Crystal & Symmetry & Case & experimental value & Method & Remark & Formation energy [eV/atom] \\
\hline
SnO2 & Ibam & - & SnO2 (P42/mnm): formation enthalpy -577.6 kJ/mol (298 K) & r²SCAN+D3(BJ)-ATM & - & -1.54 \\
CaCuN & P42/mmc & - & - & r²SCAN+rVV10 & - & -0.69 \\
Ga₅NPAs₃ & P1, triclinic & P1 chemical order, 45% hetero-pairs & - & OFR2 & doubtful: it includes the strain energy of another functional's geometry & -0.34 \\
rubidium strontium tin selenide (Rb₂SrSn₂Se₄) & C2/m, monoclinic & - & - & HSE06 & - & -1.15 \\
Bi₂BaB₂O₇ & R32, rhombohedral & - & - & r²SCAN+D3(BJ)-ATM & - & -2.18 \\
Ti-Fe-Ru-Pd compound Ti₈FeRuPd₂ & I4/mmm, tetragonal & - & - & MACE-MPA-0 (machine-learned potential) & - & -0.42 \\
potassium europium bromide (KEuBr₃) & Cmcm, orthorhombic & - & - & r²SCAN+rVV10 & - & -2.18 \\
C6H16Br4N2Pb & P21/c & - & - & r²SCAN+rVV10 & - & -0.31 \\
tantalum rhodium silicide (Ta₂RhSi₂) & C2/m, monoclinic & - & - & r²SCAN & - & -0.68 \\
Sc5Si3 & I4/mcm & - & Sc5Si3 (P63/mcm): formation enthalpy -719.1 kJ/mol (solute-solvent drop calorimetry at 1473 K) & r²SCAN & - & -0.74 \\
Ti₂Na₂As₂O & I4/mmm, tetragonal & - & - & LDA & - & -1.37 \\
Ca-Ag-Bi compound CaAgBi & P4/nmm, tetragonal & - & - & WC & - & -0.58 \\
hafnium nitride (Hf₃N₄) & Pnma, orthorhombic & - & - & r²SCAN & - & -1.80 \\
ordered Ga₀.₂₅Al₀.₇₅Sb₀.₅As₀.₅ & P4̄m2, tetragonal & - & - & r²SCAN+rVV10 & - & -0.38 \\
tantalum niobium vanadium oxide (Ta₂NbVO₁₀) & P4̄m2, tetragonal & - & - & HSE06 & - & -2.77 \\
C₁₂H₁₀Br₄ & P1̄, triclinic & - & - & r²SCAN+rVV10 & - & -0.01 \\
barium nickel palladium arsenide (BaNiPdAs₂) & I4̄m2, tetragonal & - & - & r²SCAN & - & -0.74 \\
In5AlP4Sb2 & P3m1 & - & - & HSE06 & doubtful: it includes the strain energy of another functional's geometry & -0.27 \\
MnHoPS & P2₁/m, monoclinic & - & - & r²SCAN+rVV10 & - & -1.50 \\
Ga5N3PAs & Imm2 & - & - & PET-MAD-S 1.6 (machine-learned potential) & - & -0.37 \\
niobium bismuth antimonide (Nb₆BiSb) & Pm3̄, cubic & - & - & HSE06 & doubtful: it includes the strain energy of another functional's geometry & -0.28 \\
La-Pt-Ga compound La₂Pt₃Ga₅ & Ibam, orthorhombic & - & - & r²SCAN & - & -1.02 \\
Y-Ni-Rh compound Y₆Ni₂Rh & Immm, orthorhombic & - & - & r²SCAN & - & -0.36 \\
Y-Ga compound YGa₂ & P6/mmm, hexagonal & - & formation enthalpy -204 kJ/mol (by direct synthesis calorimetry) & HSE06 & - & -0.74 \\
Si2GeSn & P3m1 & - & - & r²SCAN+SOC & - & 0.12 \\
Fe₄C₂AsSe & P6̄m2, hexagonal & - & - & PBEsol & - & 0.07 \\
La₆PTe₃S₂ & C2/m, monoclinic & - & - & r²SCAN+rVV10 & - & -2.08 \\
Ti-Cu compound TiCu₄ & I4/m, tetragonal & - & TiCu4 (Pnma): formation enthalpy -27.65 kJ/mol (calorimetry) & LAK & doubtful: it includes the strain energy of another functional's geometry & -0.02 \\
mercury platinum telluride (HgPtTe) & F4̄3m, cubic & - & - & r²SCAN+rVV10 & - & -0.04 \\
ZnHgMg₂Cd₂S₆ & Cm, monoclinic & - & - & SevenNet-0 (machine-learned potential) & - & -0.83 \\
scandium hafnium tungsten carbide (ScHfW₃C₅) & P3m1, trigonal & - & - & r²SCAN & - & -0.45 \\
Sc4Al2O & I4/mmm & - & - & OFR2 & doubtful: it includes the strain energy of another functional's geometry & -1.10 \\